HfTiO4 (I41/amd); DFT (LDA); calculated band gap 3.56 eV [lab value: HfTiO4 (orthorhombic, Pbcn): optical gap 3.42 eV (nanostructure, nanocrystalline sputtered film, allowed indirect transition, optical transmission)]
CaMg2As2 (calcium magnesium arsenide) (P-3m1), at 3 GPa; DFT (LDA); calculated band gap 1.33 eV
NaTh3PbAs3 (sodium thorium lead arsenide) (Pm-3m); DFT-r2SCAN; calculated band gap 0.00 eV
lithium tetrahydrogallate (I4_1/a); G0W0 with spin-orbit coupling; calculated band gap 6.12 eV
CuZn2GaS4 (copper zinc gallium sulfide) (P-42m); DD-r2SCANH with spin-orbit coupling; calculated band gap 2.58 eV
ScMn4P2 (scandium manganese phosphide) (P4_2/mnm); DFT-r2SCAN; calculated band gap 0.00 eV
Mg3SbN (Pm-3m); DD-r2SCANH with spin-orbit coupling; calculated band gap 1.48 eV [lab value: Mg3SbN (Pm-3m): smallest direct gap 1.3 eV (film, 295 K, optical absorption onset)]
Li2NiCoO4 (lithium nickel cobalt oxide) (P2/m); r2SCANh; calculated band gap 1.00 eV
La3AlO (lanthanum aluminum oxide) (Pm-3m); DFT-r2SCAN; calculated band gap 0.00 eV
ZrVS2Se2 (Pm), +2% uniaxial strain along [001]; PBE+D3(BJ); calculated band gap 0.00 eV
potassium tetrafluoroaurate(III) (I4/mcm); HSE06@PBE; calculated band gap 4.59 eV
CsNaS (P4/nmm); DFT-HSE06; calculated band gap 3.62 eV
HfWOs (P4mm); DFT-r2SCAN; calculated band gap 0.00 eV
GaAsH2Cl2 (Imm2), start: r²SCAN; GW (G0W0 from r2SCAN); calculated band gap 4.95 eV
ordered In0.5Ga0.5Se0.5Te0.5 (P-6m2), -0.5% biaxial strain in the (0001) plane; B3LYP; calculated band gap 0.97 eV
Na6BiSb (P-6m2); DFT-PBE; calculated band gap 0.00 eV